Computed values

orthorhombic lead hafnate (space group Pbam, no. 55)
functional: HSE06+D3
atomic volume: 14 Å³ per atom
lab value: volume 14.10 Å³/atom (100 K, diffraction)

In3Al3AsN4Sb (space group Cm, no. 8)
functional: DFT (r2SCAN)
remark: doubtful: the cell and its end members may not have kept one structure
ΔE_mix vs. Cm In3Al3As5Sb and Cm In3Al3N5Sb: 92.37 meV atom⁻¹

Hf4AgIn (space group Cmmm, no. 65)
functional: DFT (r2SCAN)
interstitial electron count per f.u.: 0.35

wolframite-type ScTaO4 (space group P2/c)
functional: DD-RSH-CAM with spin-orbit coupling
calculated E_gap: 7.0 eV

CaV3O7 (space group Pnma, no. 62), (201)-oriented surface, terminated by O (out of VO), with O, CaO2, CaVO2, V (out of VO) and 2 O beneath
functional: r2SCAN+U
E_surf: 0.8 J m-2

β-dichromium nitride (space group P-31m, no. 162), -0.8% uniaxial strain along [0001]
functional: DFT (r2SCAN)
atomic volume: 10 Å³ per atom
lab value: unstrained Cr2N (P-31m): volume 9.97 Å³/atom (diffraction)

ordered CeTe0.5Se1.5 (space group Pma2, no. 28)
functional: r2SCAN+rVV10
Te–Se nearest-neighbor distance: 2.80 Å
Ce–Se nearest-neighbor distance: 3.01 Å

KAg2PS4 (space group I-42m, no. 121), on the r2SCAN structure
functional: r2SCAN0
calculated lowest direct bandgap: 3.68 eV

Sc2RuPd (space group P4/mmm, no. 123)
functional: SevenNet-0 (machine-learned potential)
min. optical phonon freq. at Γ (imag. as negative): 49.20 cm-1

LaO3 (space group Cmcm, no. 63), (001)-oriented surface, 4.2 Å film
functional: DFT (r2SCAN)
E_vac − E_CBM: 3.9 eV

Y2Al (space group Pnma, no. 62), (001)-oriented surface, Y-terminated, with Al beneath
functional: DFT (r2SCAN)
displacement of surface yttrium atoms away from the middle of the slab: -0.15 Å

wolframite-type gallium tantalate (space group P2/c, no. 13), Ta(i) defect
functional: hybrid DFT (HSE06)
(5+/4+) thermodynamic transition level above the valence band edge: 3.77 eV
(5+/4+) thermodynamic transition level below the conduction band edge: 1.42 eV
(2+/1+) thermodynamic transition level above the valence band edge: 3.98 eV
(2+/1+) thermodynamic transition level below the conduction band edge: 1.20 eV
(1+/0) thermodynamic transition level above the valence band edge: 4.24 eV
(1+/0) thermodynamic transition level below the conduction band edge: 0.94 eV

In2BAl2Sb5 (space group Imm2, no. 44)
functional: PET-OMat-S (machine-learned potential)
G_VRH: 26.33 GPa
aggregate Young's modulus Y (VRH): 66.88 GPa
Hill-averaged Poisson ratio: 0.270
Vickers hardness (empirical model): 3.976 GPa
speed of sound (longitudinal, polycrystalline): 4.072 km/s
transverse sound velocity v_t of the polycrystalline aggregate: 2.286 km/s

La2Au3Zn (space group Fmmm)
functional: DFT (r2SCAN)
ρλ along the worst axis: 16.8 ×10⁻¹⁶ Ω m²

ordered MgSe0.75S0.25 (space group P-43m, no. 215)
functional: PBEsol+SOC
calculated E_gap: 2.5 eV

Ag2ZrSe2S (space group C2/m, no. 12)
functional: DFT (r2SCAN)
remark: elastically unstable
C11: 94.8 GPa
C12: 39.3 GPa
C13: 32.0 GPa
C22: 81.5 GPa
C23: 29.1 GPa
C33: 50.5 GPa

Ga2SiTe (space group I-42d, no. 122), (211)-oriented surface
functional: r2SCAN+rVV10
E_surf: 0.8 J m-2

Zn4BeS5 (space group I-4m2, no. 119), Zn(i) defect
functional: r2SCAN with HSE06 band edges
remark: further charges may be stable
unpaired-spin count for q = +2: 0.00
unpaired-spin count for q = +1: 1
unpaired-spin count for q = 0: 0.00

Li3SrMnN3 (space group R-3, no. 148), at 300 K
functional: DFT (r2SCAN)
lattice thermal conductivity κ_L of an individual 100 nm crystallite along the a axis: 3.2 W/mK
κ_L along b in a single 100 nm grain: 3.2 W/mK
c-axis κ_ph within one 100 nm crystallite: 2.6 W/mK

Pb2MnO4 (space group P-42_1c, no. 114)
functional: r2SCAN+U
compression modulus: 60 GPa

Pm-3m PbTiO3(100) on P4/nmm LaCuOSe(102)
functional: r2SCAN+rVV10
work of separation per unit area: 1.44 J m-2
minimum interfacial distance: 1.95 Å
interfacial dipole energy: 0.192 eV

ThRuAsO (space group P4/nmm, no. 129)
functional: PBEsol with the coupling to phonons
electronic specific heat coefficient γ: 14.04 mJ/(mol K²)

Cs2CePu2Se6 (space group C2/m, no. 12)
functional: r2SCAN+rVV10
atomic volume: 36 Å³ per atom

Cu2Au8Sn (space group Cmmm, no. 65)
functional: DFT (r2SCAN)
real part of the dielectric function at 633 nm: -11
imaginary relative permittivity (2nk) at 633 nm: 12